Formula	Symmetry	Case	Method	Remark	Result	experiment
crystalline MoScN₂ deposited on HfO₂	-	-	r2SCAN with HSE06 band edges	a learned potential made the glass; doubtful	hole barrier height 4.253 eV	-
Fm-3m VN(100) on Fddd Sc2Te3(001)	-	-	r2SCAN+rVV10 with HSE06 band edges	this method failed a lab check: a barrier's change between two metals on one substrate	electron barrier height 0.254 eV; hole barrier height 0.0746 eV	-
La4YMg5	P4/mmm	-	r2SCAN meta-GGA	-	volume per atom 30.7 A^3/atom	-
PbCl₂F	I4/mmm	-	DFT (PBEsol)	doubtful: the cell and its end members may not have kept one structure	E_mix (ref. PbF₃ and PbCl₃, both Fm3̄m) -6.041 meV per atom	-
Pa₃N₄Se	P4/mmm	-	r2SCAN meta-GGA	-	color coordinate L* 65; redness (a*) 0.00; b* value -7; CIE 1976 a,b chroma 7	-
TaRhO₄	Cmmm	-	r2SCAN meta-GGA	-	rigidity modulus 86.3 GPa; E-modulus 232 GPa; Poisson's ratio 0.35; ρ 8.63 g/cm^3; incompressibility K 249 GPa; A^U 7.3	-
Zn₃Ta₄	P6/mmm	-	r2SCAN meta-GGA	-	orbital-resolved DOS at EF for Ta 5d (eV⁻¹ per Ta atom) 0.54; orbital-resolved DOS at EF for Zn 3d (eV⁻¹ per Zn atom) 0.015	-
zinc-blende MnS	-	-	r2SCAN meta-GGA	without LO-TO splitting	highest optical phonon frequency at Γ 286 cm-1	MnS (rock salt, Fm-3m): highest zone-centre phonon 185 cm⁻¹ (infrared reflectance)
Nb3Au on amorphous HfSiO4	-	-	r2SCAN with HSE06 band edges	a learned potential made the glass; doubtful	hole barrier height 4.535 eV	-
t-HfO₂	-	under uniaxial strain of -1.6% in the [110] direction	HSE06+BSE	-	index of refraction at 589 nm (excitons included) 2.299	unstrained HfO2 (phase not stated): refractive index 1.95 (infrared)
Pd₂Se₃	R3̄c	V_Pd⁰, selenium-rich, 30 atoms/cell	HSE06 hybrid DFT	doubtful: it includes the strain energy of another functional's geometry	defect formation enthalpy ΔHf 0.74 eV	-
C₁₀H₈FeN₄O₂	P1̄	iron-57 Mössbauer spectra	r2SCAN+rVV10	-	δIS (Fe, rel. to α-Fe) -0.11 mm/s; nuclear quadrupole splitting of Fe -0.77 mm/s; Fe-site Vzz -4.54 ×10²¹ V/m²; EFG asymmetry (Fe) 0.35	-
Ru₂LaSi₂	I4/mmm	-	r2SCAN meta-GGA	-	mean Bader effective charge QB of La 1.60 e; mean Bader effective charge QB of Ru -1.01 e; mean Bader effective charge QB of Si 0.21 e	-
Zn₅SeS₃Te	Cm	-	DFT (PBEsol)	-	ρ 4.890 g/cm^3; mean nearest-neighbor separation 2.363 Å; lattice constant a 20.41 Å; b-axis lattice constant 3.930 Å; c lattice constant 5.538 Å; conventional unit cell angle β 105.7 degrees	-
Zr4TiGa3	Pmm2	-	r2SCAN meta-GGA	-	resistivity × MFP, worst axis 43.5 ×10⁻¹⁶ Ω m²	-
Sb₂SSeTe	C2/m	under biaxial strain of -3% in the (100) plane, other dimensions fixed	vdW-DF2	-	strain energy Es 17.24 meV per atom; average in-plane normal stress (+ tensile, − compressive) -2.984 GPa	-